{"formula": "AgRh3Sc4", "sg": "#229", "xc": "GGA-PBEsol", "mean linear thermal expansivity at 300 K [×10⁻⁶ K⁻¹]": 10.62, "Grüneisen constant γ at 300 K": 1.847, "Cp (300 K) [J/(mol K)]": 195.12, "third-law entropy at 298.15 K [J/(mol K)]": 274.64}
{"formula": "Cl5Pb2Rb", "sg": "#140", "xc": "PBEsol, harmonic", "ratio of upper to lower edge frequency of the lowest phonon band gap (PBEsol, 1 if no gap)": 1, "harmonic ZPVE at the GGA-PBEsol level [meV atom⁻¹]": 19.6, "vibrational entropy at 298 K (PBEsol) [J/(mol K)]": 370.4}
{"formula": "hcp osmium (Os)", "xc": "GGA-PBEsol", "lowest Γ-point phonon frequency excluding acoustic modes (imaginary reported as negative) [cm^-1]": 167.6, "mean linear thermal expansivity at 300 K [×10⁻⁶ K⁻¹]": 4.717, "linear thermal expansion coefficient perpendicular to the c axis at 300 K [×10⁻⁶ K⁻¹]": 4.233, "linear thermal expansion coefficient parallel to the c axis at 300 K [×10⁻⁶ K⁻¹]": 5.683, "Grüneisen constant γ at 300 K": 2.190, "Cp (300 K) [J/(mol K)]": 24.23, "measured": "linear thermal expansion coefficient = 4.7 10⁻⁶/K (polycrystal, 273 to 373 K), linear thermal expansion coefficient = 4.9 10⁻⁶/K (hcp, in the basal plane), linear thermal expansion coefficient = 5.75 10⁻⁶/K (hexagonal, along c, 298 K), Grüneisen parameter = 2.1 (295 K, Grüneisen's first rule), heat capacity = 6 cal/(mol K) (298 K)"}
{"formula": "F6Li3Mo", "sg": "#165", "xc": "harmonic phonons (r2SCAN+U, with PBEsol+U's Born charges)", "ratio of upper to lower edge of the lowest phonon band gap (r2SCAN+U, 1 if no gap)": 1, "zero-point energy (r2SCAN+U) [meV atom⁻¹]": 57.3, "lattice vibrational entropy at 298 K from r²SCAN+U harmonic phonons [J/(mol K)]": 207, "r2SCAN+U harmonic constant-volume heat capacity at 298 K [J/(mol K)]": 204}
{"formula": "BaS6V3", "sg": "#162", "case": "double counting: fixed, kelvin: 600", "xc": "PBEsol+DMFT at 600 K with a fixed double counting", "magnetic-ion PDOS normalized to the total DOS at the poorer DMFT gap edge (0 when the gap is absent or determined by a wide band) [%]": 0.0, "electronic heat capacity coefficient by DMFT [mJ/(mol K²)]": 44}
{"formula": "Cr2F3Li7O6", "sg": "#2", "xc": "harmonic phonons (r2SCAN+U, with PBEsol+U's Born charges)", "lattice vibrational entropy at 298 K from r²SCAN+U harmonic phonons [J/(mol K)]": 277, "lowest phonon frequency at cell-doubling wave vectors (r2SCAN+U, negative if imaginary) [cm^-1]": 74, "ratio of upper to lower edge of the lowest phonon band gap (r2SCAN+U, 1 if no gap)": 1, "r2SCAN+U maximum zone-center phonon frequency without the nonanalytic correction [cm^-1]": 692, "lowest phonon frequency ω_min in r2SCAN+U (negative if imaginary, otherwise set to 0) [cm^-1]": 0, "minimum Γ-point optical phonon frequency using r2SCAN with a Hubbard U correction (imaginary modes negative) [cm^-1]": 146}
{"formula": "Ag2MgZn", "sg": "#225", "xc": "GGA-PBEsol", "lowest Γ-point phonon frequency excluding acoustic modes (imaginary reported as negative) [cm^-1]": 99.75, "mean linear thermal expansivity at 300 K [×10⁻⁶ K⁻¹]": 21.53, "Grüneisen constant γ at 300 K": 2.427, "Cp (300 K) [J/(mol K)]": 100.72, "third-law entropy at 298.15 K [J/(mol K)]": 161.20}
{"formula": "LiTaNb2Se6", "sg": "P6322", "xc": "PET-MAD, harmonic (on a structure that the potential relaxed and DFT didn't)", "ω_upper/ω_lower of the lowest phonon gap (MLIP, 1 if none)": 1.13, "ZPE (MLIP) [meV atom⁻¹]": 30.9, "vibrational entropy at 298 K from a machine-learning potential [J/(mol K)]": 340, "MLIP harmonic CV(298 K) [J/(mol K)]": 235}
{"formula": "KTlO2", "sg": "R-3m", "xc": "GGA-PBEsol", "third-law entropy at 298.15 K [J/(mol K)]": 114.04}
{"formula": "Hf9PtRe3Si", "sg": "#194", "case": "element: Si", "xc": "PET-MAD, harmonic, on a structure that the potential relaxed and DFT didn't", "ω_upper/ω_lower of the lowest phonon gap (MLIP, 1 if none)": 1.6, "ZPE (MLIP) [meV atom⁻¹]": 25.3, "vibrational entropy at 298 K from a machine-learning potential [J/(mol K)]": 536, "MLIP-predicted mean silicon phonon frequency [cm^-1]": 309, "average spring constant of silicon atoms from a machine-learned force field (MLFF) [N/m]": 163, "one-dimensional root-mean-square displacement of silicon at 0 K (MLIP) [Å]": 0.0458}
{"formula": "Bi2CaMg2", "sg": "#164", "xc": "GGA-PBEsol", "lowest Γ-point phonon frequency excluding acoustic modes (imaginary reported as negative) [cm^-1]": 57.80, "mean linear thermal expansivity at 300 K [×10⁻⁶ K⁻¹]": 15.62, "linear thermal expansion coefficient perpendicular to the c axis at 300 K [×10⁻⁶ K⁻¹]": 13.64, "linear thermal expansion coefficient parallel to the c axis at 300 K [×10⁻⁶ K⁻¹]": 19.57, "Grüneisen constant γ at 300 K": 1.320, "Cp (300 K) [J/(mol K)]": 121.65}
{"formula": "AsBeLi", "sg": "#129", "xc": "r2SCAN, harmonic", "r2SCAN vibrational entropy at 298 K [J/(mol K)]": 68.4, "min. cell-doubling phonon freq. (r2SCAN, imaginary as negative) [cm^-1]": 61, "largest vibrational wavenumber at the Brillouin-zone centre (r2SCAN, LO shift omitted) [cm^-1]": 570, "mean phonon wavenumber at the r²SCAN level [cm^-1]": 278, "zero-point energy EZP from r2SCAN phonons [meV atom⁻¹]": 51.8, "r²SCAN minimum phonon frequency (negative if imaginary, otherwise set to 0) [cm^-1]": 0}